DFT results

With r2SCAN50, we obtain for GeIBr [P-3m1] (4 + 4 superlattice) a calculated E_gap of 4.35 eV. With HSE06, we obtain for Cs2Zn3SiP4 [C222] a calculated E_gap of 1.26 eV. Calculations on Zr2TaN3 [Immm] with HISS yield a calculated E_gap of 0.00 eV. Calculations on EuCu4As2 [R-3m] with HSE06 yield a calculated E_gap of 0.00 eV. Calculations on TeP2O6F2 [P-3] with PBEsol yield a calculated E_gap of 3.87 eV. Calculations on Ba2CeRuO6 [Fm-3m] with r2SCAN yield a calculated E_gap of 0.00 eV. Calculations on CeAc4N5 [I4] with HSE06 yield a calculated E_gap of 0.33 eV. Calculations on SrHg2F8 [I422] with HSE06 yield a calculated E_gap of 2.35 eV. Calculations on K7TaAs4 [Pmn21] with r2SCAN+rVV10 yield a calculated E_gap of 1.63 eV. In the lab, K7TaAs4 (Pmn21) shows a band gap of 1.8 eV. With HSE06, we obtain for RbNbO(P2O7) [P21/c] a calculated E_gap of 5.13 eV. Calculations on the (100) facet of Sr4BiTe2Br [I4/mmm] (6.6-Å-thick slab) with HISS+SOC yield a calculated E_gap of 1.81 eV. Calculations on CdI2-type SiS2 (+4.5% shear deformation between [0001] and [1-100]) with HSE06+D3 yield a calculated E_gap of 2.20 eV.